Compound	Space group	System	Functional	Remark	Result	experimental value
hexagonal LiYSn	P63mc, No. 186	-	optB86b-vdW	-	density ρ 5.22 g/cm3; energy above the convex hull of competing phases -57 meV/atom; DOS(EF) 0.22 per eV per atom	-
γ-manganese(III) oxide hydroxide	P21/c, No. 14	-	DFT (PBEsol)	-	maximum magnetic moment on an individual atom 3.03 μB; volume magnetization μ0M 0.00 T; ferromagnetic stabilization energy relative to the lowest competing magnetic order -149 meV per magnetic atom	-
trigonal Ti4Mo2CN	P-3m1, No. 164	-	rSCAN	doubtful: it includes the strain energy of another functional's geometry	heat of formation -0.70 eV atom⁻¹	-
GeBiSbSe4	-	sheet, two layers, turned 180°, Se over a deeper Se	rSCAN	-	density of states within about 0.2 eV of the Fermi energy 0.050 states/eV per atom	-
AlB2N3	I-4m2	-0.5% biaxial strain in the (100) plane	PBEsol+D3(BJ)	doubtful	hole effective mass (harmonic mean over directions) 0.812 m₀	-
tetragonal RbTlBr2	P4/mmm, No. 123	-	r²SCAN+rVV10	-	indirect-exciton binding energy Eb with phonon screening included 0.0422 eV; binding energy of the lowest excitonic state corrected for screening by lattice polarisation 0.0422 eV; radius of the lowest-energy exciton including ionic screening 14.9 Å; phonon energy at which the cumulative ionic screening reaches 90% of its total 16 meV; relative weakening of the lowest-lying exciton's binding by ionic polarisation 67 %; ratio Eb/ħω_ph for the direct exciton and the highest-frequency polar phonons 2.95	-
tetragonal SnCuO2	P4mm, No. 99	2D slab, 3 layers thick	revPBE+D3(BJ)	-	calculated bandgap 0.00 eV	-
tetragonal Ca2ZnN2	I4/mmm, No. 139	-	DFT (PBE)	-	calculated bandgap 0.75 eV	band gap 1.6 eV (crystalline Ca2ZnN2, powder)
trigonal WMoCSi	P3m1, No. 156	-	DFT (r2SCAN)	-	electrical resistivity at 300 K 23.1 μΩ cm	-
monoclinic RbBeP	C2/m, No. 12	-	r²SCAN+rVV10	-	shear modulus 17 GPa; Young's modulus E 42 GPa	-
cubic BiPdTe	P213, No. 198	-	PBEsol with the coupling to phonons	-	Sommerfeld coefficient 4.74 mJ/(mol K²)	-
tetragonal PtAgCu2	I-4m2, No. 119	-	EAM (force field)	-	c44 70.24 GPa; Poisson's ratio from the Hill-averaged bulk and shear moduli 0.362	-
1T-ZrSe2	P-3m1	-	r²SCAN+rVV10	-	heat of formation -1.57 eV atom⁻¹	-
rhombohedral zinc iron oxide (ZnFe2O4)	R3m, No. 160	-	r²SCAN+U	-	volume 10.7 A^3/atom	ZnFe2O4 (Fd-3m): volume 10.74 Å³/atom (diffraction)
rhombohedral Zr2Cd4O	R-3m, No. 166	-	DFT (r2SCAN)	-	maximum magnetic moment on an individual atom 0.08 μB; volume magnetization μ0M 0.04 T; abs(P(EF)) 45 %; ferromagnetic stabilization energy relative to the lowest competing magnetic order 2.8 meV per magnetic atom	-
trigonal LaAl2Ga2	P-3m1, No. 164	-	PET-OMat-S (machine-learned potential)	-	minimum optical phonon frequency ω_min at the Γ point (imaginary modes negative) 52.48 cm^-1	-
alpha-titanium nitride bromide	-	2D slab, 2 layers thick	vdW-DF-C09	-	cleavage energy Ecl 0.36 J m⁻²	-
LiGa2BrCl6	Cc	-	r²SCAN+rVV10	-	compression modulus 12 GPa	-
tetragonal Lu2MgRu	P4/mmm, No. 123	-	DFT (r2SCAN)	-	volume 22.5 A^3/atom	-
Heusler Pd2MnSn	-	-	DFT (r2SCAN)	-	volume 16.3 A^3/atom	volume 16.25 Å³/atom (diffraction)
MnPSe3	R-3	-	r²SCAN+rVV10	-	maximum magnetic moment on an individual atom 4.38 μB; volume magnetization μ0M 0.00 T; ferromagnetic stabilization energy relative to the lowest competing magnetic order -45 meV per magnetic atom	ordered moment 4.67 μB (for Mn, give or take 0.15, at 15 K, by neutron total scattering, on a powder)
monoclinic LiCo2AlO4	Pc, No. 7	-	r²SCAN+U	-	magnetic moment per atom 0.00 μ_B/atom	-
beryllium-doped BAs with a dopant concentration of 10^19.42 cm⁻³, annealed at 575 °C after growth at 775 °C, an anion share of 0.5 and a hydrogen partial pressure of 10^−3 bar	-	-	HSE (25% exact exchange, 33% in cubic BN)	-	acceptor ionization energy 0.0488 eV	-
Heusler Au2ZrIn	-	-	DFT (PBE)	-	calculated bandgap 0.00 eV	-